## AgCr6Se8 in R-3
HSE06 results
ΔHf: -0.02 eV per atom

## Cu3Mg2Si(0001) surface in P63/mmc, Mg-terminated, with Si beneath
r2SCAN results
WF: 3.84 eV

## Ag2Cl6HMn in Pnnm
r²SCAN+U results
energy above the convex hull: 69 meV atom⁻¹
density: 3.69 g/cm³

## CNTa4 in C2/m
r2SCAN results
phonon free energy at 50 K: 55 meV atom⁻¹
phonon free energy at 100 K: 53 meV atom⁻¹
phonon free energy at 200 K: 39 meV atom⁻¹
phonon free energy at 298 K: 17 meV atom⁻¹
phonon free energy at 600 K: -87 meV atom⁻¹
phonon free energy at 1000 K: -283 meV atom⁻¹

## GaAl4BAs6 in Cm
LC-ωPBE results
calculated Eg^dir: 5.795 eV

## Al6AsN3P2 in Pm
SevenNet-0 (machine-learned potential) results
modulus of rigidity (Hill average): 37.89 GPa
polycrystalline Young's modulus (Hill): 101.0 GPa
ν_VRH: 0.332
Vickers hardness HV from an empirical formula: 5.722 GPa
isotropic aggregate VP: 6.957 km s⁻¹
transverse sound velocity vt of the polycrystalline aggregate: 3.489 km s⁻¹

## AlFeO5Ti in Cmc21
r²SCAN+U results
second-order elastic constant C44: 76.0 GPa
second-order elastic constant C55: 113 GPa
second-order elastic constant C66: 59.9 GPa

## P63mc InN(0001)A on R-3m GeSb2Te4(0001)
r²SCAN+rVV10 results
work of separation W_sep: 1.06 J/m2
shortest distance across the interface: 2.03 Å

## Co4TaTi5 in P4/mmm
PBEsol+DMFT at 600 K with a fixed double counting, paramagnetic results
band gap of the paramagnetic state from DMFT: 0.0 eV
effective mass enhancement from dynamical mean-field theory: 1.56
γ per formula unit (DMFT): 44.4 mJ/(mol K²)
max. local √⟨m_z²⟩ (DMFT): 1.63 μB
long-time local moment from DMFT: 0.50 μB

## CuPd3Zr2 in P4mm
r2SCAN results
plasma energy ħω_p along a: 4.3 eV
ħω_p,c: 3.3 eV

## BaO3V in Pm-3m
r²SCAN+U results
shear modulus G: 88.7 GPa
E: 228 GPa
Poisson ratio (ν): 0.29
density: 6.42 g/cm³
incompressibility K: 179 GPa
universal anisotropy index A^U: 0.72

## AgNiTe2 in R-3m
r2SCAN results
Ag 4d projected DOS at the Fermi level (states/eV per Ag atom): 0.056
Ni 3d projected DOS at the Fermi level (states/eV per Ni atom): 0.65
Te 5s projected DOS at the Fermi level (states/eV per Te atom): 0.025
Te 5p projected DOS at the Fermi level (states/eV per Te atom): 0.55

## Fe4RhV in Cmmm
r2SCAN results
plasma energy: 5.15 eV
√⟨v_F²⟩: 4.55 ×10⁵ m/s
figure of merit ρ0λ: 9.37 ×10⁻¹⁶ Ω m²
ωp,min: 4.44 eV
Drude plasma energy (maximum over directions): 5.50 eV
electrical resistivity times electron mean free path (ρ·λ) for transport along the best axis: 8.13 ×10⁻¹⁶ Ω m²

## CNbTi3 in C2/m
r2SCAN results
nearest-neighbour bond length d(Ti–C): 2.10 Å
nearest-neighbour spacing d(Nb–Nb): 2.60 Å

## OSi14Sr13 in C2/m
r2SCAN results
N(EF): 0.35 per eV per atom

## AlCr4CuSe8 in F-43m, 600 K
r2SCAN results
3rd-order/2nd-order force ratio in percent for thermal displacements with classical statistics: 24
four-phonon share of heat-carrying phonon scattering in per cent: 10
100 × κC/(κP + κC): 5

## In10S21Sn6 in P1
HSE06 results
calculated VBM–CBM gap: 1.31 eV

## CaWO4 in I41/a, +1.5% uniaxial strain along [001]
MACE-MPA-0 (machine-learned potential) results
E_strained − E_unstrained: 0.823 meV atom⁻¹
uniaxial tensile stress (negative in compression): 1.300 GPa

## CaAg2Ga in Pnma, (110) surface
r2SCAN results
surface energy per unit area: 0.87 J/m2

## Ga3In2Sb5(100) surface in I-4m2, thickness t = 6.7 Å
HSE06 results
CBM depth below vacuum: 4.36 eV

## AgGa2Se4 in P-42m
r²SCAN+rVV10 results
Re εr at 633 nm wavelength: 4.2
imaginary part of the dielectric constant at a wavelength of 633 nm: 2.0

## Br2Cs2F4Zr in I4/mmm
r²SCAN+rVV10 shifted to the HSE06 gap results
direct absorption onset at α = 1 μm⁻¹: 5.77 eV
calculated absorption threshold measured from the band-gap energy: 0.03 eV
direct absorption onset at α = 10 μm⁻¹: 5.88 eV
589 nm absorption coefficient due to k-conserving transitions: 0.00 per μm
ideal PCE at 0.5 μm absorber thickness (direct transitions only): 0.0 %

## rock-salt KCl in Fm-3m
LDA results
mean atomic volume: 28.1 Å^3/atom
observed: volume 31.15 Å³/atom (diffraction)

## ClF6PSr in R3m
r2SCAN results
energy above the convex hull: 35 meV atom⁻¹
E_coh: 4.38 eV per atom
density: 3.12 g/cm³